Simulation summary

* NaCaIn4 (P-6m2): r²SCAN room-temperature resistivity 29 micro-ohm cm
* PrOs2Si2 (I4/mmm): r²SCAN room-temperature resistivity 16 micro-ohm cm
* In2AsS (P4/mmm): GGA-PBEsol room-temperature resistivity 15 micro-ohm cm
* MgSc2Hf (P4/mmm): r²SCAN room-temperature resistivity 56 micro-ohm cm
* zirconium diarsenide (Pnma): r²SCAN room-temperature resistivity 53 micro-ohm cm
* dimolybdenum carbide (P-31m): GGA-PBEsol room-temperature resistivity 41 micro-ohm cm [expt.: Mo2C (hexagonal, P63/mmc): resistivity = 97.5 μΩ cm]
* MoIr (P-6m2): r²SCAN room-temperature resistivity 11 micro-ohm cm
* Y4SiGeS2 (I-4m2): GGA-PBEsol room-temperature resistivity 33 micro-ohm cm
* TiP-type zirconium monoarsenide (P6_3/mmc), starting from the P63/mmc structure: GGA-PBEsol room-temperature resistivity 31 micro-ohm cm [expt.: resistivity = 393 μΩ cm (powder, 300 K, four-lead)]
* TiGe (Pnma): r²SCAN room-temperature resistivity 30 micro-ohm cm [expt.: resistivity = 152.2 μΩ cm (298 K)]
* YCuAs (P63/mmc): r²SCAN room-temperature resistivity 38 micro-ohm cm
* TaV2W2Mo (Amm2), at the lattice parameters of TaNb2W2Mo: GGA-PBEsol room-temperature resistivity 16 micro-ohm cm
* Nb3Sb (Pm-3n): PBEsol with spin–orbit coupling room-temperature resistivity 65 micro-ohm cm [expt.: resistivity = 72 μΩ cm (single crystal, 300 K, four-probe ac)]
* NbW3Mo2C3 (P3m1): r²SCAN room-temperature resistivity 16 micro-ohm cm
* Y6S5 (C2/m): r²SCAN room-temperature resistivity 58 micro-ohm cm
* ZrHf2Ru3 (P4/mmm): r²SCAN room-temperature resistivity 6 micro-ohm cm